Calculations on Ba2ZnGe2O7 (P-42_1m) with DFT (r2SCAN) yield an ε(0) of 9.0. As measured, it has a static permittivity of 9 (polycrystal, microwave dielectric measurement).